Simulation summary

- HfTaMn2 (Cmmm): PBEsol cell volume per atom 14.4 Å³/atom
- FeCoSi2 (P21): r²SCAN cell volume per atom 10.7 Å³/atom
- MoCo3Ni4 (I4/mmm): EAM (force field) cell volume per atom 11.5 Å³/atom
- greenockite (CdS), under uniaxial strain of -2% in the [11-20] direction: PBEsol cell volume per atom 24.7 Å³/atom; vs lab value: unstrained CdS (P63mc): volume 25.12 Å³/atom (diffraction)
- LaCr2AlO6 (R3): HSEsol (remark: not the ground state) cell volume per atom 10.5 Å³/atom
- Zr2Co (I4/mcm): rev-vdW-DF2 cell volume per atom 18.0 Å³/atom; vs lab value: volume 18.62 Å³/atom (diffraction)
- PdAl3O6H2 (P-3m1): r²SCAN cell volume per atom 8.5 Å³/atom
- Ti2Co3Al (R-3m): AM05 cell volume per atom 12.4 Å³/atom